Researchers measured InTeClO3 (P21/c, 24 atoms per cell, 293 K, diffraction) and found that its unit-cell volume is 395 Å³.

When YbV4O8 (P21/c, Z = 4, 250 K, diffraction) is measured, the unit-cell volume is 555 Å³.